## Mn₃FeSi₄ [R3]
r²SCAN results
magnetic moment: 0.90 Bohr magnetons per atom

## RbTlPuSe3 [P21/m]
r²SCAN+rVV10 results
magnetic moment: 0.00 Bohr magnetons per atom

## Ge3WN4 [P63/mmc]
r²SCAN results
magnetic moment: 0.00 Bohr magnetons per atom

## C12H8MnN10 [P-1]
r²SCAN+rVV10 results
magnetic moment: 0.00 Bohr magnetons per atom

## SmTlS₂ [R3̄m]
MGGAC results
magnetic moment: 1.26 Bohr magnetons per atom

## Th2OsI [R-3m]
r²SCAN+rVV10 results
magnetic moment: 0.00 Bohr magnetons per atom

## Zr₃Ta₂Zn₃C [P6₃/mcm]
GGA-PBEsol results
magnetic moment: 0.00 Bohr magnetons per atom

## Zn₂NiO₄ [Imma]
r²SCAN results
magnetic moment: 0.01 Bohr magnetons per atom

## Hg₂TcI₈ [C2/m]
r²SCAN+rVV10 results
magnetic moment: 0.00 Bohr magnetons per atom

## Mn₂CoGa [F4̄3m], +1.6% (111) biaxial strain
MS-PBEl results
magnetic moment: 2.00 Bohr magnetons per atom
lab value: unstrained Mn2CoGa (F-43m): saturation moment per atom = 0.5125 μB (polycrystal, 5 K, SQUID VSM magnetisation)

## Tl3NbS4 [I-43m]
r²SCAN+rVV10 results
magnetic moment: 0.00 Bohr magnetons per atom

## TlCuOsBr6 [P312]
r²SCAN+rVV10 results
magnetic moment: 0.22 Bohr magnetons per atom

## Rb₃TlPu₃Se₈ [R3̄m]
r²SCAN+rVV10 results
magnetic moment: 0.92 Bohr magnetons per atom

## Pt₃Co₃Ni₄ [P3m1], constrained to the Fe₃Co₃Ni₄ lattice
GGA-PBEsol results
magnetic moment: 0.81 Bohr magnetons per atom

## MgZn₂Se₃ [Cc]
r²SCAN+rVV10 results
magnetic moment: 0.00 Bohr magnetons per atom

## Ce4RhBr5 [C2/m]
r²SCAN+U results
magnetic moment: 0.04 Bohr magnetons per atom

## MnRe2O8 [P-3m1], +1% biaxial strain in the (0001) plane
rVV10 results
remark: not the ground state
magnetic moment: 0.45 Bohr magnetons per atom

## YSc₉Zr₂ [P4/mmm]
r²SCAN results
magnetic moment: 0.00 Bohr magnetons per atom

## CoVI₆ [C2/m]
r²SCAN+U+rVV10 results
magnetic moment: 0.51 Bohr magnetons per atom

## ZnNiO₃ [R3̄]
r²SCAN+U results
magnetic moment: 0.00 Bohr magnetons per atom

## Gd₃Ga₅O₁₂ garnet
r²SCAN results
magnetic moment: 0.00 Bohr magnetons per atom

## B2 CoFe
PBEsol+SOC results
magnetic moment: 2.24 Bohr magnetons per atom
lab value: saturation moment per atom = 2.5 μB (0 K)

## TaSb [P2₁3]
r²SCAN results
magnetic moment: 0.00 Bohr magnetons per atom

## Mg₂Cd₂Te₃Se [P4̄m2]
r²SCAN+rVV10 results
magnetic moment: 0.00 Bohr magnetons per atom